{"formula": "monoclinic O4VYb2", "sg": "P21/c, #14", "xc": "r2SCAN+U", "ρ [g cm⁻³]": 9.30, "energy above the convex hull of competing phases [meV atom⁻¹]": 21, "density of states at the Fermi level [per eV per atom]": 1.06}
{"formula": "hexagonal N3Nb2Ti", "sg": "P-6m2, #187", "xc": "r2SCAN meta-GGA", "lowest optical phonon frequency at Γ (imaginary shown as negative) [cm^-1]": 162.1, "phonon-limited in-plane resistivity ρ_ab at 300 K [uOhm cm]": 42.62, "c-axis resistivity due to electron-phonon scattering at 300 K [uOhm cm]": 194.9, "electron-phonon interaction constant lambda": 0.470, "300 K electron mean free path [nm]": 6.316}
{"formula": "tetragonal Ac2BiPo", "sg": "P4/mmm, #123", "xc": "isotropic Eliashberg theory in PBEsol", "T_c (isotropic Migdal–Eliashberg) [K]": 0.0}
{"formula": "monoclinic CsLaSe4Sn", "sg": "P21, #4", "xc": "r2SCAN+rVV10", "formation energy per atom [eV/atom]": -1.4}
{"formula": "CaAl2Ge2", "sg": "P-3m1", "xc": "AM05", "electronic density of states near the Fermi level (within about 0.2 eV) [states/eV per atom]": 0.117}
{"formula": "tetragonal Sb4Ta4V", "sg": "I4/m, #87", "xc": "r2SCAN meta-GGA", "ρ [g cm⁻³]": 11.23, "cohesion energy [eV/atom]": 5.35, "density of states at the Fermi level [per eV per atom]": 0.481}
{"formula": "monoclinic Li10Mn2O7", "sg": "C2, #5", "xc": "DFT (PBE)", "formation energy per atom [eV/atom]": -1.7}
{"formula": "rhombohedral SSeW", "sg": "R3m, #160", "case": "isolated sheet, 2 layers thick", "xc": "PBE+D3(BJ)", "cleaving energy [J/m2]": 0.6}
{"formula": "Y2ScAlO6", "sg": "P-6m2", "xc": "AM05", "hole conductivity effective mass (directional harmonic mean) [m₀]": 1.411}
{"formula": "tetragonal Br6CsRbSn2", "sg": "P4/mmm, #123", "case": "1/1 superlattice", "xc": "DFT-LDA", "mean atomic volume [Å³/atom]": 37}
{"formula": "zinc-blende CdTe", "case": "under biaxial strain of +2.4% in the (001) plane", "xc": "DFT (PBEsol)", "Poisson's ratio ν_H in the Hill approximation": 0.338, "aggregate compressional wave velocity V_P [km s⁻¹]": 3.170, "shear sound speed (polycrystalline) [km s⁻¹]": 1.569, "Θ_D (elastic) [K]": 160.5, "observed": "unstrained CdTe (F-43m): Debye temperature 158 K (from elastic constants, from measured elastic constants); unstrained CdTe (zincblende, F-43m): Poisson's ratio 0.41, longitudinal speed of sound 3.4 km/s (300 K), transverse speed of sound 1.7 km/s (300 K)"}
{"formula": "face-centered cubic Ir", "xc": "revPBE", "electronic density of states near the Fermi level (within about 0.4 eV) [states/eV per atom]": 1.015}
{"formula": "tetragonal Ba2HfTe4", "sg": "I4/mmm, #139", "xc": "RPBE", "K_0 [GPa]": 38}
{"formula": "tetragonal Ta2TiV6", "sg": "I41/amd, #141", "xc": "DFT (PBE)", "ρ [g cm⁻³]": 8.78, "energy above the convex hull of competing phases [meV atom⁻¹]": 41, "cohesion energy [eV/atom]": 6.02, "density of states at the Fermi level [per eV per atom]": 2.02}
{"formula": "double perovskite Ba2YSbO6", "sg": "Fm-3m", "xc": "HSE06 hybrid DFT", "calculated band gap [eV]": 5.7}
{"formula": "hexagonal Al2Ba", "sg": "P63/mmc, #194", "xc": "r2SCAN meta-GGA", "ρ [g cm⁻³]": 4.04, "energy above the convex hull of competing phases [meV atom⁻¹]": 97, "cohesion energy [eV/atom]": 3.27, "density of states at the Fermi level [per eV per atom]": 0.47}